DFT results

## Mg3NbPd12 [P4/mmm]
r²SCAN results
Nb 4d partial density of states at the Fermi level per eV per Nb atom: 0.97
Pd 4d partial density of states at the Fermi level per eV per Pd atom: 0.79

## hexagonal InGaO3(11-20)/tetragonal InGaAs2(100) [zincblende (110)] interface
r2SCAN+rVV10 results
ideal work of separation: 1.18 J m⁻²
minimum distance across the interface d_min: 2.10 Å
interfacial dipole: -0.30 eV

## BeGeAsP [Cc, monoclinic]
r2SCAN + SOC results
remark: The undoped crystal's own electrons and holes change the coefficient by 10 μV/K or more up to 10¹⁸ per cm³ at 900 K, and the second set's often at heavier doping and lower temperature too. Those values hang on the gap, and on giving electrons and holes the same relaxation time. r2SCAN usually makes a gap too narrow. HSE06 gives these bands a gap of 1.33 eV
undoped Seebeck coefficient at 600 K: 57 uV/K
undoped Seebeck coefficient at 900 K: 56 uV/K

## TlGaF4 [C2/c, monoclinic]
r²SCAN results
Vzz at the Tl nucleus: -5.73 ×10²¹ V/m²
asymmetry parameter of the electric field gradient at Tl: 0.37
Vzz at the Ga nucleus: -7.51 ×10²¹ V/m²
asymmetry parameter of the electric field gradient at Ga: 0.14
magnitude of e²qQ/h at the Ga site: 31.0 MHz
highest pure quadrupole resonance frequency of gallium: 15.6 MHz

## Rb5AuBr4 [I4/mmm, tetragonal]
r2SCAN+rVV10 results
DOS effective mass md* of the conduction band: 1.6 m₀
CB effective density of states at room temperature: 4.9e+19 per cm³
energy difference between the first and second conduction bands: 1.04 eV
hole mass: 1.5 m₀
valence-band density-of-states effective mass: 3.7 m₀
effective density of states in the valence band at room temperature: 1.8e+20 per cm³

## Zn2InSb2 [P-3m1], (11-20) surface, 8.6 Å film
HSEsol+SOC results
remark: doubtful: it includes the strain energy of another functional's geometry
surface energy σ: 0.50 J m⁻²

## Cs4PbO4 [P2_1/c, monoclinic]
r2SCAN+rVV10 results
elastic stiffness C11: 48.5 GPa
elastic stiffness C12: 23.1 GPa
elastic stiffness C13: 23.8 GPa
elastic stiffness C22: 38.6 GPa
elastic stiffness C23: 12.0 GPa
elastic stiffness C33: 41.6 GPa

## InAsSe3 [Cmc21]
rev-vdW-DF2 results
net spin moment: 0.00 μB/atom

## Y2Sc2In2O [I4/mmm, tetragonal]
r²SCAN results
remark: metallic, and in good metals electrons carry most of the heat
B/G ratio: 1.53
longitudinal elastic wave velocity (vl): 5.19 km/s
shear-wave speed cs: 3.06 km/s
average elastic wave velocity vm: 3.40 km/s
Debye temperature (ΘD): 359 K
minimum lattice thermal conductivity: 0.79 W/m-K

## Ni4PdAu [F-43m, cubic]
r²SCAN results
saturation magnetic polarisation Js: 0.39 T
Fermi-level spin polarization: -68 %

## Tl3SbS3 [Cm, monoclinic], on the lattice of In3SbS3
r²SCAN results
remark: without LO-TO splitting
top zone-centre optical mode: 303 cm⁻¹
observed: unstrained Tl3SbS3 (R3m): highest zone-centre phonon = 326 cm⁻¹ (powder, 77 K, infrared absorption)

## Ca2YAgS4 [P2/m, monoclinic]
HSE06 results
theoretical minimum direct band gap: 2.43 eV
theoretical band gap with SOC: 1.95 eV